Calculated properties

Formula  Space group  Functional  Average volume per atom [Å3/atom]  experimental value
hexagonal TmMgGa  P-62m  DFT-r2SCAN  22  volume = 21.75 Å³/atom (diffraction)